At the r2SCAN level, KZrAsO5 (space group C2/c) shows a lowest optical phonon frequency at Γ (imaginary shown as negative) of 68.05 cm-1, an average high-frequency dielectric constant of 3.374 and a mean long-wavelength refractive index of 1.837.
According to TPSS, AlB2 (space group P6/mmm) (+3.6% shear strain between [11-20] and [1-100]) has an electronic density of states near the Fermi level (within about 0.2 eV) of 0.123 states/eV per atom.
According to PBEsol, Ti5In (space group P-62m) has a V/N of 17 Å³/atom.
At the MACE-MPA-0 (machine-learned potential) level, Zn2SSe (space group I-42d) (-1% biaxial strain in the (110) plane) shows a lowest optical phonon frequency at Γ (imaginary shown as negative) of 73.61 cm-1.
At the r2SCAN level, Co2ZnSi (space group Fm-3m) shows an electronic density of states at the Fermi level N(EF) of 0.30 per eV per atom.
According to vdW-DF2, TlCr5Se8 (space group C2/m) has a net spin moment of 1.1 μB/atom.
At the r2SCAN+rVV10 level, RbMnAs (space group P4/nmm) (at 300 K) shows a lattice thermal conductivity along the a axis within a single 100 nm grain of 4.0 W/(m·K), a lattice contribution to the thermal conductivity along b within one grain of size 100 nm of 4.0 W/(m·K) and a lattice thermal conductivity κL of an individual 100 nm crystallite along the c axis of 1.0 W/(m·K).
When Mn0.8Fe0.2Ge0.6 (alloy, P63/mcm) is measured, the saturation moment per atom is 1.312 μB (Sucksmith balance). According to r2SCAN, Mn4FeGe3 (space group P-31m) has a net spin moment of 1.9 μB/atom.